monoclinic ordered AgInTe$_{1.5}$S$_{0.5}$ (No. 5) / r2SCAN+rVV10 (remark: without LO-TO splitting) / highest optical phonon frequency at Γ: 292 cm^-1
tetragonal Al$_{5}$Pd (No. 140) / r²SCAN / ħω_p: 4.21 eV / √⟨v_F²⟩: 7.43 ×10⁵ m/s / resistivity–mean free path product (ρλ): 21.6 ×10⁻¹⁶ Ω m² / smallest principal plasma frequency: 3.50 eV / highest plasma frequency ω$_{p}$ in any direction: 5.36 eV / product of resistivity and electron mean free path along the most favourable axis: 13.9 ×10⁻¹⁶ Ω m²
triclinic C$_{20}$H$_{16}$N$_{2}$O (No. 2) / r2SCAN+rVV10 / theoretical E$_{g}$: 3.10 eV
tetragonal SnBeAg$_{2}$S$_{4}$ (No. 121), p-type transport / r2SCAN + SOC (remark: The undoped crystal's own electrons and holes change the coefficient by 10 μV/K or more up to 10¹⁹ per cm³ at 900 K, and the second set's often at heavier doping and lower temperature too. Those values, of which some even have their sign reversed, hang on the gap, and on giving electrons and holes the same relaxation time. r2SCAN usually makes a gap too narrow. HSE06 gives these bands a gap of 1.45 eV) / S at carrier concentration 1e+18 cm⁻³ and T = 600 K: 710 uV/K / S at carrier concentration 1e+19 cm⁻³ and T = 600 K: 518 uV/K / S at carrier concentration 1e+20 cm⁻³ and T = 600 K: 323 uV/K / S at carrier concentration 1e+21 cm⁻³ and T = 600 K: 147 uV/K
tetragonal GaRh$_{5}$Zr$_{2}$B$_{2}$ (No. 127) / r²SCAN / ⟨q$_{Bader}$⟩(Zr): 1.76 e / ⟨q$_{Bader}$⟩(Rh): -0.70 e / ⟨q$_{Bader}$⟩(Ga): 0.39 e / ⟨q$_{Bader}$⟩(B): -0.22 e
C40 CrSi2 (P6222), +4.5% uniaxial strain along [11-20] / r²SCAN / atomic volume: 11.9 A^3/atom; vs experiment: unstrained CrSi2 (P6422): volume = 12.02 Å³/atom (diffraction)
tetragonal Zn$_{6}$IrMg$_{2}$ (No. 136) / r²SCAN / 5d-projected local density of states at the Fermi level per eV per iridium atom: 0.39 / 3d-projected local density of states at the Fermi level per eV per zinc atom: 0.006
hexagonal Al$_{23}$V$_{4}$ (No. 194) / r²SCAN / maximum phonon wavenumber: 427 cm^-1 / arithmetic mean of the phonon frequencies: 251 cm^-1 / Debye temperature from the mean phonon frequency: 481 K / largest phonon band gap: 11 cm^-1 / zero-point vibrational energy: 46.6 meV per atom / specific heat c$_{v}$ at 298 K: 0.718 J/g·K